First-principles data

According to DFT (PBEsol), MgCd2Hg3Te6 in P3m1 has a frequency of the lowest Γ-point optical mode (negative values denote imaginary frequencies) of 14.67 1/cm, an average κ$_L$ at room temperature of 1.555 W/(m·K), a basal-plane (⊥ c) lattice thermal conductivity at room temperature of 1.792 W/(m·K) and a directionally averaged lattice thermal conductivity at room temperature without isotope scattering of 1.564 W/(m·K). At the MACE-MPA-0 (machine-learned potential) level, the potassium silver thallium oxide KAgTl$_2$O$_2$ in #8 shows a frequency of the lowest Γ-point optical mode (negative values denote imaginary frequencies) of 27.09 1/cm. At the HSE06+D3 level, YHBrI in P63mc (at 3 GPa) shows a frequency of the lowest Γ-point optical mode (negative values denote imaginary frequencies) of 25.07 1/cm. At the HSE06 hybrid DFT level, the cesium ytterbium chloride Cs$_2$YbCl$_4$ in #139 ((001) biaxial strain, ε = +1.5%) shows a frequency of the lowest Γ-point optical mode (negative values denote imaginary frequencies) of 26.68 1/cm. At the PET-MAD-S 1.6 (machine-learned potential) level, the Ti-Mo-Ga compound Ti$_3$MoGa$_2$ in #123 shows a frequency of the lowest Γ-point optical mode (negative values denote imaginary frequencies) of 79.68 1/cm. At the DFT (PBEsol) level, the magnesium copper hafnium telluride MgCu$_2$HfTe$_4$ in #121 ((001) in-plane biaxial strain of -3%, no out-of-plane cell relaxation) shows a frequency of the lowest Γ-point optical mode (negative values denote imaginary frequencies) of 21.76 1/cm. At the DFT (PBEsol) level, trigonal BaSi2 in P-3m1 (-2.4% uniaxial strain along [0001]) shows a frequency of the lowest Γ-point optical mode (negative values denote imaginary frequencies) of 149.4 1/cm. At the DFT (PBEsol) level, YPd2Al in P63/mmc (at 12 GPa) shows a frequency of the lowest Γ-point optical mode (negative values denote imaginary frequencies) of 86.89 1/cm. According to r²SCAN+D3(BJ), MoS$_4$Te$_4$W$_3$ in #156 ((0001) in-plane biaxial strain of -3%, no out-of-plane cell relaxation) has a frequency of the lowest Γ-point optical mode (negative values denote imaginary frequencies) of 17.82 1/cm. According to MACE-MPA-0 (machine-learned potential), Ba2Au2Sn in Immm (+3% biaxial strain in the (100) plane, other dimensions held) has a frequency of the lowest Γ-point optical mode (negative values denote imaginary frequencies) of 40.64 1/cm. According to SevenNet-l3i5 (machine-learned potential), the molybdenum palladium silicide Mo$_2$PdSi$_3$ in #38 has a frequency of the lowest Γ-point optical mode (negative values denote imaginary frequencies) of 46.43 1/cm. At the r2SCAN meta-GGA level, the magnesium zinc sulfide MgZn$_5$S$_6$ in #25 shows a frequency of the lowest Γ-point optical mode (negative values denote imaginary frequencies) of 56.38 1/cm, an average κ$_L$ at room temperature of 19.16 W/(m·K) and a directionally averaged lattice thermal conductivity at room temperature without isotope scattering of 20.00 W/(m·K). At the DFT (PBEsol) level, the zirconium aluminum oxide Zr$_2$AlO in #194 shows a frequency of the lowest Γ-point optical mode (negative values denote imaginary frequencies) of 79.74 1/cm, a phonon-limited in-plane resistivity ρ$_{ab}$ at room temperature of 77.95 μΩ-cm, an e-ph resistivity at room temperature (I ∥ c) of 112.1 μΩ-cm, a λ$_{ep}$ of 0.674 and an average distance an electron travels between collisions at room temperature of 2.357 nm. According to r2SCAN meta-GGA, BeHF in I212121 (-2% biaxial strain in the (100) plane) has a frequency of the lowest Γ-point optical mode (negative values denote imaginary frequencies) of 135.6 1/cm, an average ε$_∞$ of 2.113 and a static refractive index n(0) averaged over directions of 1.454. At the r2SCAN meta-GGA level, Cd$_4$S$_4$SnTe in #160 shows a frequency of the lowest Γ-point optical mode (negative values denote imaginary frequencies) of 41.71 1/cm. At the SevenNet-0 (machine-learned potential) level, Ba4As2HBr in R-3m (-1.5% biaxial strain in the (0001) plane) (remark: doubtful: it relaxed to a cell whose proportions differ from the given one's by over 8%) shows a frequency of the lowest Γ-point optical mode (negative values denote imaginary frequencies) of 33.20 1/cm. According to MACE-MPA-0 (machine-learned potential), the niobium titanium nitride NbTiN in #157 has a frequency of the lowest Γ-point optical mode (negative values denote imaginary frequencies) of 143.4 1/cm. At the PET-OMAD-S+D3(BJ) (machine-learned potential) level, SbOCl2Br in C2/m shows a frequency of the lowest Γ-point optical mode (negative values denote imaginary frequencies) of 42.79 1/cm. According to PET-MAD-S 1.6 (machine-learned potential), InAl3N2As2 in P3m1 has a frequency of the lowest Γ-point optical mode (negative values denote imaginary frequencies) of 56.52 1/cm. At the SevenNet-l3i5 (machine-learned potential) level, Hf2Mn2Zn in Immm (remark: doubtful: it relaxed to a cell whose proportions differ from the given one's by over 8%) shows a frequency of the lowest Γ-point optical mode (negative values denote imaginary frequencies) of 112.5 1/cm. At the HSE06 hybrid DFT level, AgCl in P63/mmc shows a frequency of the lowest Γ-point optical mode (negative values denote imaginary frequencies) of -69.82 1/cm. According to r2SCAN meta-GGA, the rubidium silver chloride Rb$_2$AgCl in #63 has a frequency of the lowest Γ-point optical mode (negative values denote imaginary frequencies) of 23.84 1/cm. At the DFT (PBEsol) level, LaTaO4 in I41/a (at 1.5 GPa) shows a frequency of the lowest Γ-point optical mode (negative values denote imaginary frequencies) of 55.68 1/cm, an average ε$_∞$ of 4.603, a static refractive index n(0) averaged over directions of 2.146 and an optical birefringence (extraordinary minus ordinary) of -0.035. In the lab, LaTaO4 (monoclinic P21/c) at ambient pressure shows an electronic permittivity of 4.63 (ceramic, 300 K, infrared reflectivity fit). At the PET-MAD-S 1.6 (machine-learned potential) level, Sc2Te in P63/mmc shows a frequency of the lowest Γ-point optical mode (negative values denote imaginary frequencies) of 55.47 1/cm. At the DFT (PBEsol) level, AgCl$_6$CsFrGa in #216 shows a frequency of the lowest Γ-point optical mode (negative values denote imaginary frequencies) of 47.18 1/cm and an optical birefringence (extraordinary minus ordinary) of 0.000. At the DFT (PBEsol) level, the strontium silver germanide Sr$_2$Ag$_2$Ge in #15 shows a frequency of the lowest Γ-point optical mode (negative values denote imaginary frequencies) of 62.05 1/cm. At the HSE06 hybrid DFT level, SrAgO2 in P4/mmm (+0.8% uniaxial strain along [001]) shows a frequency of the lowest Γ-point optical mode (negative values denote imaginary frequencies) of 99.49 1/cm. At the DFT (PBEsol) level, the zirconium aluminum silicide ZrAl$_2$Si in #139 shows a frequency of the lowest Γ-point optical mode (negative values denote imaginary frequencies) of 117.1 1/cm, a phonon-limited in-plane resistivity ρ$_{ab}$ at room temperature of 31.25 μΩ-cm, an e-ph resistivity at room temperature (I ∥ c) of 19.96 μΩ-cm, a λ$_{ep}$ of 0.589 and an average distance an electron travels between collisions at room temperature of 5.423 nm. According to DFT (PBEsol), the scandium indium aluminum nitride ScIn$_2$AlN$_4$ in #166 (under 8 GPa) has a frequency of the lowest Γ-point optical mode (negative values denote imaginary frequencies) of 101.0 1/cm, an average κ$_L$ at room temperature of 10.86 W/(m·K), a basal-plane (⊥ c) lattice thermal conductivity at room temperature of 11.81 W/(m·K), a c-axis lattice thermal conductivity at room temperature of 8.956 W/(m·K) and a directionally averaged lattice thermal conductivity at room temperature without isotope scattering of 10.87 W/(m·K). At the PET-OMat-S+D3(BJ) (machine-learned potential) level, the magnesium cadmium mercury telluride MgCd$_2$Hg$_2$Te$_5$ in #160 ((0001) biaxial strain, ε = +2%) shows a frequency of the lowest Γ-point optical mode (negative values denote imaginary frequencies) of 15.67 1/cm. According to DFT (PBEsol), the Ti-Nb-Cu-Al compound TiNbCu$_4$Al$_2$ in #25 has a frequency of the lowest Γ-point optical mode (negative values denote imaginary frequencies) of 113.5 1/cm, a λ$_{ep}$ of 0.342 and an average distance an electron travels between collisions at room temperature of 3.655 nm. According to PET-OMat-S (machine-learned potential), the cobalt gallium boride Co$_3$Ga$_2$B$_2$ in #65 has a frequency of the lowest Γ-point optical mode (negative values denote imaginary frequencies) of 71.78 1/cm.